Calculated properties

Task: estimate the PBE0 result for a magnesium dopant on an indium site complexed with the indium vacancy (Mg_In–V_In) in cubic indium(III) oxide (remark: the host may rearrange around Mg_In–v_In(+1)).
Answer: (+/0) charge transition level above the VBM 1.12 eV

Task: estimate the r2SCAN+rVV10 result for C26H24CoN10O4S4 (P-1, triclinic).
Answer: Curie-Weiss temperature θCW -0.11 K

Task: estimate the HSE06 result for interstitial aluminum (Al_i) in Al7BN8 (Cm, monoclinic).
Answer: (3+/2+) charge transition level above the VBM 2.15 eV, (3+/2+) charge transition level below the CBM 2.91 eV, (2+/+) charge transition level above the VBM 3.37 eV, (2+/+) charge transition level below the CBM 1.69 eV, (+/0) charge transition level above the VBM 4.21 eV and (+/0) charge transition level below the CBM 0.85 eV

Q: What does r2SCAN give for MnCu12Ga3 (P4/mmm, tetragonal)?
A: The calculated band gap is 0.00 eV.

Task: estimate the HSE06 with spin–orbit coupling result for positive charge carriers (holes) in antimony sulfide (Sb2S3) (C2/m, monoclinic).
Answer: (PF/τ)_max (300 K) 15 ×10¹⁰ W/(m K² s), (PF/τ)_max (600 K) 29 ×10¹⁰ W/(m K² s) and (PF/τ)_max (900 K) 38 ×10¹⁰ W/(m K² s)

Task: estimate the r2SCAN result for kiddcreekite (Cu6SnWS8).
Answer: Cu root mean square displacement (1D RMSD) at 298 K 0.119 Å, Sn root mean square displacement (1D RMSD) at 298 K 0.091 Å, W root mean square displacement (1D RMSD) at 298 K 0.084 Å and S root mean square displacement (1D RMSD) at 298 K 0.099 Å

Task: estimate the HSE06 result for ScAu4Al (F-43m, cubic).
Answer: νH 0.362, polycrystalline longitudinal elastic wave velocity vl 3.786 km/s, transverse acoustic velocity vT in polycrystalline form 1.760 km/s and θD from elastic constants 221.4 K

Task: estimate the r2SCAN result for LaAg2Si2 (I4/mmm, tetragonal).
Answer: resistivity at 300 K with current parallel to a 15 μΩ-cm and ρ (I ∥ c) at 300 K 15 μΩ-cm

Q: What does r2SCAN shifted to the HSE06 gap give for Y2CuAuO4 (P-6m2, hexagonal)?
A: The ordinary index no at 589 nm (E ⊥ c) is 2.30 and the real part of the refractive index for E ∥ c at 589 nm is 2.12.

Q: What does r2SCAN give for Sr5EuMg2Ag4 (I4/mmm, tetragonal)?
A: The elastic stiffness c13 is 21.58 GPa, the elastic stiffness c33 is 34.45 GPa, the elastic stiffness c44 is 16.08 GPa, the highest spin moment of any atom is 6.994 μ_B, the νH is 0.296 and the polycrystalline longitudinal elastic wave velocity vl is 3.068 km/s.

Q: What does vdW-DF give for delta-AuSn ((0001) in-plane biaxial strain of +1.2%)?
A: The cell volume per atom is 26.6 Å3/atom.
Experiment gives unstrained AuSn (P63/mmc) a volume of 22.35 Å³/atom (diffraction).

Q: What does HSE06 give for Cs2Ag2PaTe4 (C222, orthorhombic)?
A: The calculated band gap is 2.41 eV.

Q: What does r2SCAN+D3 give for non-crystalline germanium-silicon-antimony-selenium (34 at.% Ge, 14 at.% Si, 9 at.% Sb and 43 at.% Se) (remark: a learned potential made the glass)?
A: The ΔEf is -0.116 eV/atom.

Q: What does PBEsol give for Sn substituting for Ga in CsGaS3 (P21/c) (1 in 8)?
A: The energy of substitution is 1.84 eV.

Q: What does r2SCAN+rVV10 give for Ta2VS6 (C2/m)?
A: The orbital-resolved DOS at EF for Ta 5d (eV⁻¹ per Ta atom) is 0.28, the orbital-resolved DOS at EF for V 3d (eV⁻¹ per V atom) is 1.37 and the orbital-resolved DOS at EF for S 3p (eV⁻¹ per S atom) is 0.090.

Task: estimate the revTPSS result for molybdenum diselenide (MoSe2) (P-6m2, hexagonal).
Answer: mh* (harmonic average over directions) 1.316 mₑ and median energy of optical transitions 3.804 eV
Measurements on MoSe2 (phase not stated) find a hole mass of 0.67 m_e (monolayer, spin-resolved, lighter of two spin-split valence bands).